First-principles data

According to r2SCAN+U, Ca2MnAlO5 (calcium manganese aluminum oxide) [Ima2, No. 46] has a highest magnetic moment on any atom of 3.37 Bohr magnetons, a saturation magnetisation μ_0M_s of 0.43 T, an abs(P(E_F)) of 100 % and an energy gain of the FM state over the most stable alternative spin configuration of 5 meV per magnetic atom.
At the r2SCAN+rVV10 level, LaCdS2I [R-3m, No. 166] shows a calculated density of 4.54 g/cm³ and a cohesive energy of the solid of 4.11 eV atom⁻¹.
According to PBE force theorem, mean field, NaCr5Se8 (sodium chromium selenide) [C2/m, No. 12] (transition: Curie) has a mean-field Curie temperature from the magnetic force theorem of 329 K.
At the r²SCAN level, LiCaPaF8 [I-4] shows a calculated density of 4.74 g/cm³, a formation energy with respect to competing phases of 0 meV atom⁻¹ and a cohesive energy of the solid of 5.50 eV atom⁻¹.
At the GGA-PBE level, ZrTiGe (zirconium titanium germanide) [R3m, No. 160] shows a calculated E_gap of 0.00 eV.
At the PET-MAD-S 1.6 (machine-learned potential) level, B2AsSb [P-4m2, No. 115] (+1.2% biaxial strain in the (001) plane) shows a volume of 16.1 A^3/atom.
At the GGA-PBEsol level, TiAl [P-6m2] shows a room-temperature resistivity of 48.5 μΩ·cm. As measured, TiAl (P4/mmm) has a resistivity of 31 μΩ cm (295 K).
According to r²SCAN, intermetallic GdZnSn [P3m1, No. 156] (element: H) has a mean binding energy of hydrogen atoms occupying interstitial voids of 0.36 eV atom⁻¹, a ΔV/V_0 on H insertion of 1.8 %, an energy above competing phases after full H insertion of 30 meV atom⁻¹, a volume increase per H atom of 1.3 Å^3 and an average binding energy of inserted H of 0.36 eV.